Calculated properties

compound; symmetry; case; functional; remark; result; measured
TiVC₂; P4/mmm; -; DFT (r2SCAN); -; "DOS near E_F (about ±0.2 eV) 0.412 states/eV per atom; mean Fermi speed 4.574 10⁵ m/s; G_Hill 218.0 GPa; Hill-averaged Young's modulus 522.9 GPa; C11 572.5 GPa; C12 164.2 GPa"; -
NiCuO₄; Imma; (110) surface plane, 4.0 Å film; DFT-PBE; doubtful; "DOS near E_F (about ±0.2 eV) 0.471 states/eV per atom; degree of spin polarisation around E_F -64.07 %"; -
PtAl₅; P4/mmm; on the lattice of NiAl5; WC; -; DOS near E_F (about ±0.2 eV) 0.361 states/eV per atom; -
CoO₂; -; nanosheet, two layers, turned 180°, O over O; rev-vdW-DF2; -; "DOS near E_F (about ±0.2 eV) 0.837 states/eV per atom; degree of spin polarisation around E_F -56.75 %; maximum local spin moment 0.643 Bohr magnetons; interlayer binding energy of the bilayer 0.239 J/m²"; -
VH₂; Fm3̄m; on the lattice of NbH2; DFT-PBE; -; "DOS near E_F (about ±0.2 eV) 0.650 states/eV per atom; mean Fermi speed 2.575 10⁵ m/s; degree of spin polarisation around E_F 27.72 %; maximum local spin moment 1.614 Bohr magnetons"; -
Ti2VCN2; P3m1; -; DFT-PBEsol; -; DOS near E_F (about ±0.2 eV) 0.463 states/eV per atom; -
TaNbSi₂; Fm3̄m; -; DFT-PBEsol; -; "DOS near E_F (about ±0.2 eV) 0.759 states/eV per atom; mean Fermi speed 4.818 10⁵ m/s; isotropically averaged Drude plasma energy 6.075 eV; direction-averaged ρλ 7.651 10⁻¹⁶ Ω m²"; -
ZrHfN₂; P6̄m2; -; DFT-PBEsol; -; "DOS near E_F (about ±0.2 eV) 0.259 states/eV per atom; G_Hill 162.6 GPa; Hill-averaged Young's modulus 406.7 GPa; C11 523.8 GPa; C12 151.1 GPa; C13 134.3 GPa"; -
VTaNb2C4; I-4m2; on the lattice of HfTaNb2C4; DFT-PBEsol; -; DOS near E_F (about ±0.2 eV) 0.477 states/eV per atom; -
gamma-MoC; P-6m2; -; DFT-PBEsol; -; "DOS near E_F (about ±0.2 eV) 0.211 states/eV per atom; mean Fermi speed 5.666 10⁵ m/s; isotropically averaged Drude plasma energy 4.296 eV; bare in-plane plasma frequency ω_p,ab 4.451 eV; ħω_p,c 3.967 eV; direction-averaged ρλ 16.08 10⁻¹⁶ Ω m²"; -
Zr₂HfN₃; P3̄m1; -; DFT-PBEsol; -; "DOS near E_F (about ±0.2 eV) 0.301 states/eV per atom; G_Hill 164.7 GPa; Hill-averaged Young's modulus 411.3 GPa; C11 483.2 GPa; C12 149.9 GPa; C13 187.7 GPa"; -
Al; Fm-3m; -; DFT (LDA); -; "DOS near E_F (about ±0.2 eV) 0.385 states/eV per atom; mean Fermi speed 15.06 10⁵ m/s; isotropically averaged Drude plasma energy 12.60 eV; direction-averaged ρλ 4.922 10⁻¹⁶ Ω m²"; plasma energy 14.8 eV, product of resistivity and mean free path 7.6 10⁻¹⁶ Ω m² (single crystal, by Fuchs' model, residual resistivity against thickness)
face-centered cubic Au; -; +2% biaxial strain in the (001) plane; DFT (r2SCAN); -; "DOS near E_F (about ±0.2 eV) 0.269 states/eV per atom; mean Fermi speed 14.33 10⁵ m/s; isotropically averaged Drude plasma energy 9.112 eV; bare in-plane plasma frequency ω_p,ab 9.121 eV; ħω_p,c 9.092 eV; direction-averaged ρλ 8.564 10⁻¹⁶ Ω m²"; unstrained Au (Fm-3m): plasma energy 9.02 eV (Drude fit to measurements, epsilon infinity taken as 1), plasma energy 8.45 eV (Drude fit to optical data), plasma energy 9 eV (approximate, Drude plasma energy)
MoP; P-6m2; +4.5% biaxial strain in the (10-10) plane; DFT (r2SCAN); -; "DOS near E_F (about ±0.2 eV) 0.400 states/eV per atom; mean Fermi speed 6.033 10⁵ m/s; isotropically averaged Drude plasma energy 5.229 eV; direction-averaged ρλ 11.99 10⁻¹⁶ Ω m²; strain energy 80.38 meV/atom; average in-plane stress (tensile positive) 18.69 GPa"; -
B32 LiAl; -; +1% biaxial strain in the (001) plane; DFT (r2SCAN); -; "DOS near E_F (about ±0.2 eV) 0.134 states/eV per atom; isotropically averaged Drude plasma energy 2.542 eV; bare in-plane plasma frequency ω_p,ab 2.695 eV; ħω_p,c 2.207 eV; direction-averaged ρλ 45.14 10⁻¹⁶ Ω m²; ρλ figure of merit for basal-plane transport 40.45 10⁻¹⁶ Ω m²"; -
rock-salt SnAs; -; +2% uniaxial strain along [001], other dimensions held; DFT (LDA); -; "DOS near E_F (about ±0.2 eV) 0.317 states/eV per atom; mean Fermi speed 14.82 10⁵ m/s"; -
Hf₂MoNbN₄; I4̄m2; -; DFT-PBE; -; DOS near E_F (about ±0.2 eV) 0.549 states/eV per atom; -
TiP-type ZrAs; -; +3.6% biaxial strain in the (0001) plane; DFT-PBEsol; -; "DOS near E_F (about ±0.2 eV) 0.355 states/eV per atom; strain energy 27.74 meV/atom; average in-plane stress (tensile positive) 6.017 GPa"; -
SrZn₂Sb₂; P3̄m1; -; DFT-PBEsol; doubtful; DOS near E_F (about ±0.2 eV) 0.041 states/eV per atom; -
rock-salt ZrN; -; at 2.5 GPa; DFT (r2SCAN); -; "DOS near E_F (about ±0.2 eV) 0.320 states/eV per atom; mean Fermi speed 10.56 10⁵ m/s; isotropically averaged Drude plasma energy 8.974 eV; direction-averaged ρλ 6.637 10⁻¹⁶ Ω m²"; ZrN (Fm-3m): plasma energy 7.66 eV (film, 295 K, Drude-Lorentz fit to published optical spectra)
CaPd₂P₂; I4/mmm; -; MS2; -; DOS near E_F (about ±0.2 eV) 0.358 states/eV per atom; -
CaZn₂Sb₂; P3̄m1; -; DFT-PBE; -; DOS near E_F (about ±0.2 eV) 0.040 states/eV per atom; -
L21 ScNi₂Al; -; -; DFT (LDA); -; "DOS near E_F (about ±0.2 eV) 0.555 states/eV per atom; mean Fermi speed 5.052 10⁵ m/s"; -
NiCu2Al; F-43m; -; DFT-PBE; -; "DOS near E_F (about ±0.2 eV) 0.409 states/eV per atom; mean Fermi speed 8.073 10⁵ m/s"; -